CaYPdZn (#38) by r2SCAN meta-GGA (remark: metallic, and in good metals electrons carry most of the heat) → bulk over shear modulus 2.91, longitudinal sound speed 3.98 km/s, transverse sound speed 1.93 km/s, mean sound speed 2.17 km/s, Debye temperature 225 K, minimum lattice thermal conductivity 0.53 W/(m K)
Os2AsP3 (Pm) by r2SCAN meta-GGA → volume 15.3 Å³/atom
Li2TiN2 (#164), neutral interstitial hydrogen atom, 45 atoms per supercell by optB88-vdW → net spin moment of the cell 0.943 μB, largest spin moment on one atom 0.187 μB
PrCrB4 (#55) by r2SCAN meta-GGA (remark: 4f moments left out) → log moment slope with log volume 1.74, hydrostatic bulk modulus 186 GPa
MgInGaS4 (#82), 600 K by r2SCAN meta-GGA → lattice thermal conductivity within one 100 nm grain (a) 2.3 W/(m K), lattice thermal conductivity within one 100 nm grain (b) 2.3 W/(m K), lattice thermal conductivity within one 100 nm grain (c) 2.6 W/(m K)
SnGeO4 (Cmmm) by r2SCAN+rVV10 → magnetic moment 0.00 μB/atom
Li6IrO6 (#148) by r2SCAN meta-GGA → sizes of spin moments (with spin-orbit coupling, Ir) 1.12 μB, sizes of spin moments (with spin-orbit coupling, O) 0.16 μB
MnInF3 (#2), (100) surface, outermost layer In, subsurface F, from the bulk band edges by HSE06 hybrid DFT → surface ionization energy 5.04 eV
ruthenium (10-10)/tin(IV) fluoride (001) stack by r2SCAN+rVV10 (remark: this method failed a lab check: work of separation) → work of separation 0.78 J/m²
platinum digermanide (010)/gold (100) stack by r2SCAN+rVV10 → work of separation 2.27 J/m², shortest distance across 2.59 Å, contact potential -0.42 eV
NaMoO2(AsO4) (Pca21) by r2SCAN meta-GGA → electron mass (along b) 1.8 m_e, electron mass (along c) 5.8 m_e, electron mass (along a) 11 m_e
BaSrPdAg (#38), (001) in-plane biaxial strain of -1% by r2SCAN meta-GGA → lowest optical phonon at the zone centre (negative if imaginary) 62.88 cm⁻¹
Ca6ZrSe8 (Fm-3m), (100) surface, ending in Ca2ZrSe4 over Se, from the bulk band edges by r2SCAN+rVV10 → surface electron affinity 3.46 eV
LaNiPdSbAs (#129) by r2SCAN meta-GGA → quadrupole coupling size (Ni) 2.03 MHz, highest NQR line (Ni) 1.02 MHz, field gradient Vzz (Sb) 3.00 ×10²¹ V/m², field gradient's asymmetry (Sb) 0.00, quadrupole coupling size (Sb) 39.4 MHz, highest NQR line (Sb) 11.8 MHz
InGa2AlO6 (#148), neutral aluminum vacancy, 40 atoms per supercell by r2SCAN meta-GGA → mean outward shift of the defect site's first shell of neighbours 0.097 Å, largest shift of a host atom 0.452 Å
InRhF6 (#12) by r2SCAN+rVV10 → rms displacement along one axis at 298 K (In) 0.105 Å, rms displacement along one axis at 298 K (Rh) 0.083 Å, rms displacement along one axis at 298 K (F) 0.130 Å
Li2Mg3MnO6 (#12) by r2SCAN+U → effective density of valence states at 300 K 2.9e+20 per cm³, distance to the next valence band of its spin 0.25 eV, distance to the valence top of the other spin 0.10 eV
Er2Pd2In (#127) by r2SCAN meta-GGA → shear modulus 38.7 GPa, Young's modulus 103 GPa, Poisson ratio 0.32, density 10.4 g/cm³, hydrostatic bulk modulus 97.4 GPa, universal anisotropy index 0.18
MgZnSe2 (P-4m2), interstitial Se, in the growth that favours it most by r2SCAN+rVV10 with HSE06 band edges (remark: further charges may be stable) → formation energy with Fermi level at valence band top (charge +4) 2.13 eV, formation energy with Fermi level at valence band top (charge +3) 1.54 eV, formation energy with Fermi level at valence band top (charge +2) 1.25 eV, formation energy with Fermi level at valence band top (charge +1) 1.28 eV, formation energy with Fermi level at valence band top (charge 0) 1.58 eV, formation energy with Fermi level at valence band top (charge -1) 4.44 eV
HgGeSe (#11), (001) surface, outermost layer Hg, subsurface Hg by r2SCAN+rVV10 → work function 4.14 eV
PbThI6 (P-31c) by r2SCAN shifted to the HSE06 gap+SOC → calculated onset above band gap 0.19 eV, onset of direct absorption at 10 per μm 2.73 eV, direct absorption at 589 nm 0.00 per μm, efficiency of an ideal solar cell 0.5 μm thick by direct absorption 10.5 %
Pb2HfSnO6 (#44) by DFT (PBEsol) → lowest optical phonon at the zone centre (negative if imaginary) -44.47 cm⁻¹, mean electronic relative permittivity 5.756, long-wavelength refractive index (mean over directions) 2.399
Rb (Im-3m) by HSEsol → volume 90.2 Å³/atom [experiment: volume 88.14 Å³/atom (77 K, diffraction)]
Sc2(CN2)3 (scandium carbodiimide) (#167), (11-20) surface, outermost layer CN4, subsurface 2 C by r2SCAN meta-GGA → outer atoms move out from slab middle (C) 0.00 Å
CoRuWTe6 (#4) by r2SCAN+rVV10 → density 8.50 g/cm³, energy above competing phases 38 meV/atom, cohesive energy 4.10 eV/atom, states at Fermi level 0.18 per eV per atom
h-boron nitride, tungsten-on-boron substitution by DD-RSH-CAM → transition level above valence band (0/-1) 4.55 eV, transition level below conduction band (0/-1) 2.19 eV, transition level above valence band (-1/-2) 6.15 eV, transition level below conduction band (-1/-2) 0.59 eV
Sc5PdZn4 (P4/mmm) by r2SCAN meta-GGA → mean Bader basin volume (Sc) 12.0 Å³, mean Bader basin volume (Pd) 26.0 Å³, mean Bader basin volume (Zn) 24.4 Å³
C8H22Al2F2N2O8P2 (#2) by r2SCAN+rVV10 and r2SCAN → strongest infrared line 2984 cm-1, strongest infrared line's intensity 3720 km/mol, total infrared intensity 15744 km/mol, highest polar longitudinal frequency 3147 cm-1
Hg2InCl (#63) by r2SCAN+rVV10 → interband ε2 (0.5 eV) 10, interband ε2 (0.75 eV) 1.9, interband ε2 (1 eV) 0.76, interband ε2 (1.25 eV) 0.38, interband ε2 (1.5 eV) 0.66, interband ε2 (2 eV) 22
Ti2VIr (P42/mmc) by r2SCAN meta-GGA → magnetic moment 0.00 μB/atom
Mg2YAs2 (P-3m1) by HSE06 hybrid DFT → lowest optical phonon at the zone centre (negative if imaginary) 128.4 cm⁻¹
Zn5Te4Se (#156), antimony-on-tellurium substitution by r2SCAN+rVV10, against HSE06's band edges (remark: with a trapped carrier that spread in a larger cell) → defect's deepest level, from the nearer band edge 0.74 eV, defect's acceptor level, above the valence-band top 0.74 eV